Simulation summary

We ran r²SCAN on CuLa4LiO8 in Cmmm and found that its Fröhlich α (holes) is 4.47, its binding energy E_pol of a hole polaron is 252 meV and its average longitudinal optical (LO) phonon energy is 54 meV.

We ran r2SCAN+rVV10 on the NaInSe2(10-14) (R-3m)/Cs2HgO2(110) (I4/mmm) interface and found that its work of interfacial separation is 0.430 J/m^2, its minimum interfacial distance is 2.15 angstrom and its interfacial dipole is 1.63 eV.

When AlRu5Ta2B2 in P4/mbm is calculated with r²SCAN, the B_0 is 286 GPa.

We ran r2SCAN+rVV10 shifted to the HSE06 gap on sanguite (KCuCl3) in P21/c and found that its long-wavelength index of refraction is 1.82, its ε_∞ is 3.32, its refractive index at 589 nm is 1.92, its static electronic birefringence is 0.270, its birefringence value (Δn) at λ = 589 nm is 0.404 and its Abbe no. is 7.5. Measurements on it find a refractive index of 1.78 (at 589 nm, middle principal value).

When SrAgRhH6 in F-43m (on the lattice of CaAgRhH6) is calculated with GGA-PBEsol, the lowest optical-branch frequency at the BZ center (negative for an imaginary mode) is -96.73 cm⁻¹, the mean electronic dielectric constant ε_∞ is 6.041, the mean long-wavelength refractive index is 2.458 and the birefringence Δn (n_e − n_o) is 0.000.

We ran r2SCAN+U on VZnP2O7 in P21/c and found that its C46 is -18.5 GPa.

We ran r2SCAN with HSE06 band edges on Al on Si's site in HfSiO4 in I41/amd (remark: further charges may be stable) and found that its N_unpaired (q = 0) is 1 and its N_unpaired (q = -1) is 0.00.

We ran r2SCAN+rVV10 with HSE06 band edges on P63mc CdSe(10-10) on I4/mmm La2O2Te(101) and found that its ΔE_v (CdSe relative to La2O2Te) is -0.93 eV and its ΔE_c (CdSe relative to La2O2Te) is -2.09 eV.

When Sn3O4 in P21/c (+3.6% biaxial strain in the (100) plane) is calculated with r2SCAN+rVV10 (remark: without LO-TO splitting), the highest optical phonon frequency at Γ is 668 cm⁻¹. Experimentally, Sn3O4 (monoclinic, P21/c) has a highest zone-centre phonon of 700 cm⁻¹ (film, 295 K, Raman).

When strontium carbonate (SrCO3) in P21/m is calculated with r²SCAN, the hole effective mass along [010] is 1.5 m₀, the m* of holes at 16° from the normal to (100) is 1.6 m₀ and the hole effective mass at 16° from the c axis is 9.7 m₀.

When SnScBa in P4/nmm is calculated with HSE06, the volume per atom is 34.2 Å3/atom.

When InAl9Sb10 in P1 is calculated with HSE06, the calculated largest gap near E_F is 1.682 eV and the calculated highest occupied to lowest unoccupied eigenvalue gap is 1.682 eV.

We ran r²SCAN on tau-Ni20Hf3B6 and found that its minimum Ni–B interatomic distance is 2.08 angstrom and its minimum Hf–Ni interatomic distance is 2.49 angstrom.

When SrCa3Si2 in Pmc21 is calculated with r2SCAN shifted to the HSE06 gap, the RI at 589 nm (along a) is 4.11, the refractive index along the b axis at 589 nm is 5.04 and the refractive index along the c axis at 589 nm is 4.69.

We ran r2SCAN+U on Rh4Cu3SrO12 in Im-3 and found that its total magnetic moment per atom is 0.35 μ_B/atom.

We ran r²SCAN on Y4Ru3Ag in P4/mmm and found that its ρ × λ (worst axis) is 17.1 ×10⁻¹⁶ Ω m².

When TlFe(PO4)2 in I-4m2 is calculated with r2SCAN+U, the volume per atom is 10.9 Å3/atom.

When KCO2N5 in P21/c is calculated with r²SCAN, the convex hull distance ΔE_hull is 636 meV per atom, the atomization energy per atom is 4.37 eV/atom and the density is 2.01 g/cm^3.

We ran r²SCAN on Al2PSb in Pmn21 and found that its lowest optical-branch frequency at the BZ center (negative for an imaginary mode) is 50.17 cm⁻¹, its Tr(κ_L)/3 at 300 K is 31.39 W/m·K and its direction-averaged lattice contribution to the thermal conductivity at 300 K with every element isotopically pure is 31.97 W/m·K.

When CrNbSe4S in P21/m (at 300 K) is calculated with r2SCAN+rVV10, the median free path ℓ of the phonons that carry heat is 37 nm, the median phonon group velocity (heat-carrying modes) is 1.9 km s⁻¹ and the median lifetime of heat-carrying phonons is 18 ps.

We ran r2SCAN+rVV10 with HSE06 band edges on the point defect Br_S in Ga2TeS4 in I4/m (remark: further charges may be stable) and found that its N_unpaired (q = +1) is 0.00, its N_unpaired (q = 0) is 1 and its N_unpaired (q = -1) is 0.00.

When holes in YBi(PO4)2 in I-4m2 is calculated with HSE06 + spin-orbit coupling, the highest power factor normalised by the relaxation time at 300 K is 15 ×10¹⁰ W/(m K² s), the highest power factor normalised by the relaxation time at 600 K is 32 ×10¹⁰ W/(m K² s) and the highest power factor normalised by the relaxation time at 900 K is 46 ×10¹⁰ W/(m K² s).

When Ca2Sb2O7 in Imma is calculated with r²SCAN, the volume per atom is 12.7 Å3/atom. As measured, Ca2Sb2O7 (Fd-3m) has a volume of 12.27 Å³/atom (diffraction).

When Ga2InPAs2 in Cm is calculated with PET-OMAD-S (machine-learned potential), the volume per atom is 23.5 Å3/atom.